First-principles data

At the MACE-MPA-0 (machine-learned potential) level, Ca$_6$Cd$_2$N in Fm$\bar{3}$m (-1% equibiaxial strain in (111)) shows a volume per atom of 28.4 A^3/atom.
At the PBE0 level, substitutional Li on the Zn site complexed with a F interstitial defect ($\mathrm{Li_{Zn}}$–$\mathrm{F_{i}}$) in InGaZnO$_4$ in P2/m (atomically ordered alloy) (remark: Li_Zn–F_i(+2) can rearrange into a lower defect; Li_Zn–F_i can rearrange into a lower defect; F_i(+1) can rearrange into a lower defect; F_i can rearrange into a lower defect) shows an E$_{bind}$ (energy released on pairing) for ($\mathrm{Li_{Zn}}$–$\mathrm{F_{i}}$)$^{••}$ formed from $\mathrm{Li_{Zn}}^{•}$ + $\mathrm{F_{i}}^{•}$ of 0.35 eV.
At the DFT-PBEsol level, V$_4$In$_2$CO in P$\bar{3}$m1 shows a lowest ω$_{opt}$(Γ) (< 0 if imaginary) of 68.05 cm-1, a basal-plane ρ$_e$-ph at 300 K of 57.75 micro-ohm cm, a phonon contribution to the c-axis resistivity at 300 K of 64.94 micro-ohm cm, an electron-phonon mass enhancement parameter λ of 0.634 and a mean free path l$_e$ of conduction electrons at 300 K of 3.788 nm.
According to r2SCAN+rVV10, FeTaTe$_3$ in P2$_1$/m has a volume per atom of 26.8 A^3/atom. In the lab, FeTaTe3 (P21) shows a volume of 25.28 Å³/atom (diffraction).